Q: What does r²SCAN+rVV10 give for the cubic Ar(100)/hexagonal AlN(11-20) interface?
A: The work of separation (WoS) is 0.192 J/m², the shortest interatomic distance across the interface is 3.05 Å and the potential step due to the interface dipole is -0.727 eV.

Q: What does hybrid DFT (HSE06) give for Sr2SiS4 [Pnma]?
A: The computed bandgap energy is 4.15 eV.
Experiment gives Sr2SiS4 (P21/m) an optical gap of 4.35 eV (roughly, the onset of absorption, at an unstated temperature, by diffuse reflectance, on a powder).

Q: What does r²SCAN+rVV10 give for I41/amd TaBO4(100) on I41/amd NbBO4(100)?
A: The work of separation (WoS) is 3.24 J/m², the shortest interatomic distance across the interface is 2.04 Å and the potential step due to the interface dipole is 0.0620 eV.

Q: What does DFT (PBEsol) give for Ga substituting for Ni in wolframite-type NiMoO4 [P2/c] (1 in 4) (remark: not the ground state)?
A: The substitution energy is -2.46 eV.

Q: What does DFT (r2SCAN) give for YScSi2O7 [C2]?
A: The magnetization M is 0.00 μ_B/atom.

Q: What does DFT (r2SCAN) give for K3PaF7 [Cm]?
A: The heat of formation is -3.58 eV atom⁻¹.

Q: What does TM give for Na2Li2SnO4 [C2/m] (remark: doubtful: the cell isn't fully relaxed)?
A: The computed minimum direct energy gap is 2.073 eV.

Q: What does r²SCAN+rVV10 give for ordered Cs0.5Li0.5Br [P4/nmm]?
A: The per-axis rms displacement of Cs atoms from equilibrium at 0 K is 0.051 Å, the per-axis rms displacement of Li atoms from equilibrium at 0 K is 0.103 Å and the per-axis rms displacement of Br atoms from equilibrium at 0 K is 0.057 Å.

Q: What does DFT (r2SCAN) give for Sr2Cu5Al5 [Cmmm]?
A: The magnetization M is 0.00 μ_B/atom.

Q: What does DFT (r2SCAN) give for NdAuSn (10-12) [P63mc] (top layer half a plane of Au, then Sn and 2 Nd and, on the other side, top layer half a plane of Au, then Sn)?
A: The mean surface energy γ is 1.04 J/m² and the mean direction-averaged surface stress (tensile positive) is 0.7 N/m.

Q: What does DFT (r2SCAN) give for Sc4GeC2Sb [P-6m2]?
A: The single-crystal elastic constant C11 is 204 GPa, the single-crystal elastic constant C12 is 67.8 GPa, the single-crystal elastic constant C13 is 53.4 GPa, the single-crystal elastic constant C33 is 212 GPa and the single-crystal elastic constant C44 is 65.8 GPa.

Task: estimate the HSE06 on a learned potential's paths result for vacancy-mediated La self-diffusion in orthorhombic LaGaO3 (ion charge: 3, path: the easiest).
Answer: migration barrier 3.44 eV